First-principles data

PET-OMAD-S (machine-learned potential) run on naquite (iron monosilicide) finished: mean atomic volume = 10.7 Å3/atom
rev-vdW-DF2 run on HfCu2Cl6 (P-3, #147) finished: calculated density = 4.18 g/cm3, decomposition energy ΔEd (compound minus competing phases) = 20 meV/atom
r2SCAN meta-GGA run on Zr3Sc2Si3 (P63/mcm, #193) finished: calculated density = 4.87 g/cm3, decomposition energy ΔEd (compound minus competing phases) = 15 meV/atom, atomization energy per atom = 5.73 eV/atom, D(EF) = 0.39 per eV per atom
PET-OMAD-S+D3(BJ) (machine-learned potential) run on ZnMg3O4 (I4/mmm, #139), +2.4% biaxial strain parallel to (001) finished: strain energy per atom = 10.21 meV/atom, average in-plane stress (tensile positive) = 6.960 GPa
HSE06 hybrid DFT run on Na2MoO4 (Fd-3m) finished: calculated smallest direct gap = 6.00 eV [measured: optical gap 4.57 eV (absorption edge from [F(R)hv]^2 plot, UV-Vis diffuse reflectance)]
DFT (PBE) run on W2Ti (I4/mmm, #139) finished: near-Fermi-level density of states (DOS, window half-width ≈ 0.2 eV) = 0.979 states/eV per atom, Fermi velocity averaged over the Fermi surface = 4.241 10⁵ m/s
r2SCAN meta-GGA run on Fe3Ir4Ga (P-3m1) finished: ΔEf = -0.26 eV/atom
r2SCAN meta-GGA run on CsH4F5 (Fdd2, #43) finished: calculated density = 2.82 g/cm3, decomposition energy ΔEd (compound minus competing phases) = 13 meV/atom, atomization energy per atom = 3.43 eV/atom
DFT (PBEsol) run on Al2Th2C3 (C2/m, #12) finished: calculated density = 8.52 g/cm3, D(EF) = 0.23 per eV per atom
DFT-LDA run on CuLi2Sb (F-43m, #216) finished: Voigt-Reuss-Hill Poisson ratio ν_VRH = 0.230, longitudinal wave velocity of the polycrystalline aggregate = 4.752 km s⁻¹, speed of sound (shear waves, polycrystal) = 2.816 km s⁻¹, Debye temperature from elastic constants = 377.5 K
r²SCAN+rVV10 run on Lu3BC3 (Cmcm, #63) finished: maximum directional plasma frequency ωp,max = 2.25 eV, ħω_p,max − ħω_p,min = 0.13 eV
r²SCAN+rVV10 run on LaLiSiS4 (Ama2, #40) finished: mean atomic volume = 21.7 Å3/atom
DFT-LDA run on MgIn2S4 (Fd-3m) finished: calculated Eg = 1.60 eV
r²SCAN+U run on NiCuCs2O4 (P42/m, #84) finished: calculated smallest direct gap = 0.36 eV
DFT (PBE) run on 2-manganese tetraphosphide (remark: doubtful: it includes the strain energy of another functional's geometry) finished: ΔEf = -0.37 eV/atom
r2SCAN meta-GGA run on cobalt monogermanide (Pm-3m, #221) finished: elastic modulus C12 = 127.7 GPa, elastic modulus C44 = 24.84 GPa, maximum spin magnetic moment on a single atom = 0.997 μB, Voigt-Reuss-Hill Poisson ratio ν_VRH = 0.398, longitudinal wave velocity of the polycrystalline aggregate = 4.993 km s⁻¹, speed of sound (shear waves, polycrystal) = 2.053 km s⁻¹
r2SCAN meta-GGA run on CuFeMn2Sr2P4 (Pccm, #49) finished: site magnetic moment (max.) = 3.58 μB, net magnetization = 0.00 T, abs((N_↑ − N_↓)/(N_↑ + N_↓)) at EF = 0.0 %, min(E_non-FM) − EFM = -377 meV per magnetic atom
LAK run on half-Heusler PtMgSb finished: calculated Eg = 0.00 eV
r²SCAN+U+rVV10 fit to orders run on MnCoTl2Cl6 (P4/mmm, #123) finished: magnon bandwidth W from a fit to the energies of magnetic configurations = 51 meV, Curie–Weiss temperature ΘCW from exchange parameters fitted to magnetic orderings = -281 K, magnon velocity from energy mapping = 12.5 km s⁻¹
HSE06 hybrid DFT run on SrLuCuTe3 (Cmcm) finished: mean atomic volume = 29.3 Å3/atom
r2SCAN meta-GGA run on CrWB2 (Amm2, #38) finished: calculated density = 11.21 g/cm3, decomposition energy ΔEd (compound minus competing phases) = -1 meV/atom, atomization energy per atom = 6.36 eV/atom, D(EF) = 0.52 per eV per atom
DFT-LDA run on Bi2Se2Te, 2D slab, parallel-stacked bilayer, Se on top of Se finished: bilayer E_bind per unit area = 0.128 J m⁻²
a learned potential, quasi-harmonic to first order, on a structure that the potential relaxed and DFT didn't run on T′-samarium copper oxide finished: direction-averaged linear CTE at 300 K (MLIP) = 11.2 10⁻⁶/K, linear thermal expansivity α averaged over 300–1000 K with a machine-learned force field = 12.4 10⁻⁶/K, Grüneisen γ (300 K, ML potential) = 1.93, thermal pressure coefficient at 300 K from a machine-learning potential = 5.16 MPa/K, a-axis CTE at 300 K (MLIP) = 9.1 10⁻⁶/K, αb (300 K, MLIP) = 9.1 10⁻⁶/K [measured: linear thermal expansion coefficient 12.6 10⁻⁶/K (polycrystal, 298 to 1173 K, dilatometry in air), linear thermal expansion coefficient 11.5 10⁻⁶/K (in the basal plane, 298 to 1123 K, high-temperature powder XRD)]
MACE-MPA-0 (machine-learned potential) run on MoTiGe (R3m, #160) (remark: doubtful: it relaxed to a cell whose proportions differ from the given one's by over 8%) finished: mean atomic volume = 16.0 Å3/atom
DFT (PBEsol) run on MgGeN2 (R-3m) finished: ΔEf = -0.51 eV/atom
DFT (PBEsol) run on CaLi (Pm-3m) finished: bulk resistivity at room temperature = 6.9 μΩ·cm
DFT (PBE) run on BeOsY (P4/nmm, #129), spin polarization neglected finished: mean atomic volume = 18.2 Å3/atom
PBE0 run on zabuyelite (Li2CO3) (C2/c) finished: mean atomic volume = 9.8 Å3/atom [measured: volume 9.74 Å³/atom (diffraction)]
PBEsol+DMFT at 600 K with no U on the anions, paramagnetic run on SrMnO3 (Pm-3m), double counting: following, kelvin: 600 finished: band gap of the paramagnetic state from DMFT = 0.5 eV, largest PM-state long-lived site magnetic moment along one axis calculated with DMFT = 2.7 μB, largest single-axis instantaneous local moment from dynamical mean-field theory = 2.94 μB [measured: SrMnO3 (4H hexagonal perovskite, P63/mmc): band gap 2.5 eV (film, UV-Vis transmission)]
SevenNet-0 (machine-learned potential) run on TaW2MoC4 (Pmm2) finished: mean atomic volume = 10.9 Å3/atom
r²SCAN+rVV10 run on diamminenickel(II) iodide (C2/m, #12) finished: site magnetic moment (max.) = 1.47 μB, net magnetization = 0.00 T, min(E_non-FM) − EFM = -8 meV per magnetic atom
r2SCAN meta-GGA run on PaLaO4 (R-3m, #166) finished: ΔEf = -3.99 eV/atom